Calculated properties

When As<sub>2</sub>Cl<sub>3</sub>PSr<sub>6</sub> (C2/m) is calculated with r²SCAN+rVV10, the mean atomic volume is 30.2 Å³ per atom.
When AlCMoY (P2<sub>1</sub>/m) is calculated with DFT (r2SCAN), the mean atomic volume is 16.4 Å³ per atom.
When Y4Ir7Pb6 (Im-3m) (-0.5% uniaxial strain along [001]) is calculated with DFT (r2SCAN), the mean atomic volume is 20.5 Å³ per atom.
When Zr2CuP2 (P63/mmc) is calculated with DFT (r2SCAN), the mean atomic volume is 16.5 Å³ per atom.
Experimentally, Mn2O3 (Ia-3) has a volume of 10.48 Å³/atom (diffraction). We ran DFT (LDA) on Mn<sub>2</sub>O<sub>3</sub> (dimanganese trioxide) (Ia-3) and found that its mean atomic volume is 9.7 Å³ per atom.
When AlBa<sub>2</sub>In<sub>3</sub>Se<sub>4</sub>Te<sub>4</sub> (Pm) is calculated with DFT (PBEsol), the mean atomic volume is 33.3 Å³ per atom.
When As<sub>2</sub>Mn<sub>2</sub>Sr (P-3m1) is calculated with vdW-DF-cx, the mean atomic volume is 21.5 Å³ per atom.
When B<sub>3</sub>CaW (P2<sub>1</sub>/m) is calculated with DFT (r2SCAN), the mean atomic volume is 11.4 Å³ per atom.
We ran r²SCAN+U on Na<sub>2</sub>CoP<sub>2</sub>O<sub>7</sub> (sodium cobalt pyrophosphate) (P4<sub>2</sub>/mnm) and found that its mean atomic volume is 12.8 Å³ per atom.
We ran r²SCAN+rVV10 on C5H12ClN3O2 (P21) and found that its mean atomic volume is 8.4 Å³ per atom.
When Hf<sub>2</sub>S (dihafnium sulfide) (Cmcm) is calculated with DFT (PBEsol), the mean atomic volume is 18.8 Å³ per atom.
When ordered Nb<sub>2.5</sub>Ta<sub>0.5</sub>Sn (P-4m2) is calculated with DFT (PBEsol), the mean atomic volume is 18.2 Å³ per atom.
Experiment gives AgGaS2 (I-42d) a volume of 21.30 Å³/atom (diffraction). We ran DFT (r2SCAN) on chalcopyrite AgGaS2 (I-42d) and found that its mean atomic volume is 21.5 Å³ per atom.
We ran DFT (r2SCAN) on CuPSiZr (P4/nmm) and found that its mean atomic volume is 15.2 Å³ per atom.
We ran DFT (r2SCAN) on Rb2PbZnF6 (Fm-3m) and found that its mean atomic volume is 17.4 Å³ per atom.
When ordered Cd<sub>0.2</sub>Zn<sub>0.8</sub>Te (P3m1) (-2% isotropic strain within the (0001) plane) is calculated with bond-order (force field), the mean atomic volume is 27.9 Å³ per atom.
When AgIn4 (R-3m) is calculated with DFT (PBEsol), the mean atomic volume is 23.4 Å³ per atom.
When BaLaSn2SiP3S12 (P1) is calculated with SCAN, the mean atomic volume is 24.3 Å³ per atom.
When InNbO4 (P2/c) is measured, the volume is 11.96 Å³/atom (diffraction). We ran PET-OMAD-S (machine-learned potential) on InNbO<sub>4</sub> (indium niobate) (P2<sub>1</sub>2<sub>1</sub>2) and found that its mean atomic volume is 12.1 Å³ per atom.
We ran rev-vdW-DF2 on Ge<sub>2</sub>O<sub>4</sub>Pt (P2<sub>1</sub>/c) and found that its mean atomic volume is 12.2 Å³ per atom.
When BrCaEuP (P2/m) is calculated with DFT (r2SCAN), the mean atomic volume is 28.1 Å³ per atom.
We ran DFT (r2SCAN) on Cd<sub>3</sub>SeTe<sub>5</sub>Zn<sub>3</sub> (P3m1) (under 1.5 GPa) and found that its mean atomic volume is 29.9 Å³ per atom.
When V2Au3Sb4 (P63/mmc) is calculated with DFT (r2SCAN), the mean atomic volume is 21.2 Å³ per atom.
We ran DFT (r2SCAN) on Al<sub>2</sub>Ga<sub>8</sub>La<sub>3</sub>Ni (Pmmm) and found that its mean atomic volume is 20.3 Å³ per atom.